Computed values

rhombohedral Sr7Nb6O21 (R-3) was studied in r²SCAN, where its shear modulus equals 73.4 GPa, its Young's modulus equals 188 GPa, its Poisson ratio equals 0.28, its density equals 5.54 g/cm³, its hydrostatic bulk modulus equals 142 GPa and its universal anisotropy index equals 0.09.
orthorhombic TiVO4 (C2221) was studied in r2SCAN+U, where its effective density of valence states at 300 K equals 2.4e+19 per cm³, its distance to the next valence band of its spin equals 0.07 eV and its distance to the valence top of the other spin equals 1.51 eV.
Within r2SCAN+rVV10, monoclinic Ba2Sb2O2Se3 (C2/m) is found to have a field gradient Vzz (Ba) of 4.32 ×10²¹ V/m², a field gradient's asymmetry (Ba) of 0.21, a quadrupole coupling size (Ba) of 24.6 MHz, a highest NQR line (Ba) of 12.4 MHz, a field gradient Vzz (Sb) of -23.8 ×10²¹ V/m² and a field gradient's asymmetry (Sb) of 0.02.
Hg7S2Te5 (R3m) (at 1.5 GPa) was studied in HSE, where its theoretical band gap equals 0.00 eV.
Within DFT-LDA, rhombohedral MgCd2WO6 (R3) is found to have a mean electron mass of 0.79 m_e.
orthorhombic Mg11Pd4Pt9 (Cmmm) was studied in r²SCAN, where its states at the Fermi level equals 0.22 per eV per atom.
CsEuMgSe3 (Cmcm) was studied in r2SCAN+rVV10, where its states at the Fermi level per eV per atom of its element (Eu 5d) equals 0.029, its states at the Fermi level per eV per atom of its element (Eu 4f) equals 1.38 and its states at the Fermi level per eV per atom of its element (Se 4p) equals 0.33.
Within r²SCAN, the (331) cubic FeN surface (F-43m) (top layer Fe, then N, from the bulk band edges) is found to have a surface ionization energy of 4.14 eV.
Within r2SCAN+rVV10, tetragonal YOF (P4/nmm) is found to have a density of 5.19 g/cm³, an energy above competing phases of 20 meV/atom and a cohesive energy of 6.94 eV/atom. When YOF (phase not stated) is measured, the density is 5.18 g/cm³.
Within r2SCAN + spin-orbit coupling, orthorhombic SnB2S4 (Cccm) is found to have a undoped Seebeck coefficient with scattering by density of states (900 K) of 508 μV/K.
Zr2Cu3Ga4 (Cmce) was studied in r²SCAN, where its electrons per atom (filled shells, Ga 4p) equals 2.5 and its band centre from the Fermi level (filled shells, Ga 4p) equals -3.34 eV.
V8Ga2P (C2/m) was studied in r²SCAN, where its volume equals 13.2 Å³/atom.
Within GW (G₀W₀@PBEsol), B2 RuAl (Pm-3m) is found to have a theoretical band gap of 0.00 eV. Measurements on it find a band gap of 0 eV (metallic, no gap).
Within r2SCAN+U, monoclinic Ca3LaFe4O12 (Pm) is found to have an electrons per atom (filled shells, La 5d) of 1.2, a band centre from the Fermi level (filled shells, La 5d) of -3.46 eV, an electrons per atom (filled shells, La 4f) of 0.2, a band centre from the Fermi level (filled shells, La 4f) of -2.48 eV, an electrons per atom (filled shells, Fe 3d) of 5.6 and a band centre from the Fermi level (filled shells, Fe 3d) of -6.21 eV.
trigonal Ba2CuZnO2Se2 (P3m1) was studied in r²SCAN, where its states at the Fermi level per eV per atom of its element (Ba 5d) equals 0.057, its states at the Fermi level per eV per atom of its element (Cu 3d) equals 1.16, its states at the Fermi level per eV per atom of its element (Zn 3d) equals 0.002, its states at the Fermi level per eV per atom of its element (O 2p) equals 0.30 and its states at the Fermi level per eV per atom of its element (Se 4p) equals 0.53.
Within GGA-PBEsol, trigonal Mg2EuAs2 (P-3m1) (-1% isotropic strain within the (0001) plane) (remark: without LO-TO splitting) is found to have a top optical phonon of 282 cm-1.